Computed values

1. CuNiAlF6 [P-31c]: r2SCAN+U E above hull 138 meV atom⁻¹, mass density 4.26 g/cm^3
2. La2LiO6Os [P21/c, no. 14]: BEEF-vdW maximum spin magnetic moment on a single atom 1.970 μ_B; vs measured: ordered moment = 1.81 μB (powder, for Os, 3.5 K, neutron diffraction)